Calculated properties

Sm₅Si₃C (P6₃/mcm, no. 193) was studied in r²SCAN, where its position of the reflectivity dip equals 700 nm and its reflectivity at the bottom of the spectral dip equals 41 %.

Na₂PtC₂ (P3̄m1, no. 164) was studied in r²SCAN, where its enthalpy of formation equals -0.14 eV per atom.

Within r²SCAN+rVV10, Mn2VS6 (C2/m) is found to have a Mn 3d partial density of states at the Fermi level per eV per Mn atom of 0.21, a V 3d partial density of states at the Fermi level per eV per V atom of 1.81 and a S 3p partial density of states at the Fermi level per eV per S atom of 0.26.

Within r²SCAN, Mg₄Zn₃Sb₂O₁₂ (C2/c, no. 15) is found to have an energy separation ΔE to the next valence band of 0.00 eV.

Hf₂MoGa (P4/mmm, no. 123) was studied in r²SCAN, where its electronic density of states at the Fermi level N(E_F) equals 0.52 per eV per atom.

Within r²SCAN+rVV10, hexagonal Ti (101̄0)/tetragonal PdS (001) is found to have a minimum interfacial distance of 2.29 Å and an interface dipole potential step ΔV of -1.19 eV.

LuGa₂N₃ (Imm2, no. 44) was studied in GGA-PBEsol, where its lowest Γ-point phonon frequency excluding acoustic modes (imaginary reported as negative) equals 109.5 1/cm, its orientationally averaged electronic relative permittivity ε_r,∞ equals 6.484 and its long-wavelength index of refraction (isotropic average) equals 2.546.

When AgCuO2 (R-3m) is measured, the volume is 12.39 Å³/atom (diffraction). AgCuO2 (Pmmm) was studied in GGA-PBEsol, where its volume per atom equals 12.5 Å3/atom.

Within r²SCAN shifted to the HSE06 gap, KCuRe₂O₈ (P3̄, no. 147) is found to have a calculated absorption onset relative to the band gap of 0.05 eV, an absorption threshold for vertical transitions at α = 10 μm⁻¹ of 2.63 eV, a direct-transition absorption coefficient α(589 nm) of 0.00 per μm and a photovoltaic efficiency limit of a 0.5 μm film from direct optical transitions of 10.4 %.

Within HSE06+SOC, conduction electrons in Bi₃AsTe₃ (P2₁/m, no. 11) is found to have a max. power factor/τ (Seebeck magnitude ≥ 100 μV/K, T = 300 K) of 12 ×10¹⁰ W/(m K² s).

ZrNbP (Pnma, no. 62) was studied in r²SCAN, where its zirconium electric field gradient (V_zz) equals -1.04 ×10²¹ V/m², its Zr-site field-gradient asymmetry parameter equals 0.95, its unsigned quadrupole coupling constant (QCC) of Zr equals 4.43 MHz, its highest ν_NQR(Zr) equals 1.18 MHz, its niobium electric field gradient (V_zz) equals -4.32 ×10²¹ V/m² and its Nb-site field-gradient asymmetry parameter equals 0.00.

Within r²SCAN, BaSnGe3O9 (P-6c2) (remark: signs depend on the cell's orientation) is found to have an ionic contribution to the Pockels coefficient r22 of -0.67 pm/V.

NiRhIr₂ (I4̄m2, no. 119) was studied in r²SCAN, where its nickel electric field gradient (V_zz) equals -1.66 ×10²¹ V/m², its Ni-site field-gradient asymmetry parameter equals 0.00, its unsigned quadrupole coupling constant (QCC) of Ni equals 6.50 MHz, its highest ν_NQR(Ni) equals 3.25 MHz, its rhodium electric field gradient (V_zz) equals 1.01 ×10²¹ V/m² and its Rh-site field-gradient asymmetry parameter equals 0.00.

Within r²SCAN, Ca2GeB2O7 (P-421m) (at 600 K) is found to have a lattice thermal conductivity κ_L in the a direction of 4.0 W/(m K), a κ_lat (b axis) of 4.0 W/(m K) and a κ_L along c of 3.1 W/(m K).

Within r²SCAN+rVV10, RhTiS₃ (P1̄, no. 2) (non-spin-polarized) is found to have a volume per atom of 16.4 Å3/atom.

Within TASK, the (010) surface of KBr2 (C2/m) (9.8 Å film) is found to have a surface ionization potential (IP) of 6.55 eV.

Within r²SCAN, Zr₄GaAlC₂ (P6̄m2, no. 187) (remark: metallic, and in good metals electrons carry most of the heat) is found to have a K/μ of 1.39, a compressional wave velocity of 6.69 km s⁻¹, a transverse sound velocity of 4.05 km s⁻¹, a Debye velocity of 4.48 km s⁻¹, a θ_Debye of 516 K and a minimum lattice contribution to the thermal conductivity of 1.2 W/(m K).

Sc₃GaO (Cmcm, no. 63) was studied in r²SCAN, where its ε_2 at 3 eV excluding the intraband (Drude) term equals 9.1 and its ε_2 at 5 eV excluding the intraband (Drude) term equals 7.2.

Within r²SCAN, NaBa2TcH6 (Fm-3m) is found to have a highest ν_NQR(H) of 0.043 MHz.

Within HSE, Cr₂HfO₈ (Cmcm, no. 63) is found to have a calculated band gap of 2.15 eV.

Within optB86b-vdW, CrB-type NbB (+1.5% (010) biaxial strain) is found to have a mean density of states in a window of roughly ±0.2 eV centred on E_F of 0.236 states/eV per atom, an average Fermi velocity of 5.740 10⁵ m/s, a total energy per atom referenced to zero strain of 9.496 meV/atom and a mean biaxial stress (tension positive) of 8.742 GPa.

amorphous HfO₂-SiO₂-Y₂O₃ (23.5 mol% SiO₂ and 7 mol% Y₂O₃, balance HfO₂) was studied in r²SCAN+rVV10 (remark: a learned potential made the glass), where its density equals 7.344 g cm⁻³, its Young's modulus equals 128.414 GPa, its average number of nearest neighbors per cation equals 5.813, its average nearest-neighbor bond length equals 2.063 Å and its ΔE_f equals -3.562 eV per atom.

Within r²SCAN, Y2RhPt (P4/mmm) is found to have a product of resistivity and electron mean free path along the least favourable axis of 11.2 ×10⁻¹⁶ Ω m².

Within DFT-LDA, IrPtGe (F4̄3m, no. 216) is found to have a mean density of states in a window of roughly ±0.2 eV centred on E_F of 0.305 states/eV per atom and an average Fermi velocity of 10.03 10⁵ m/s.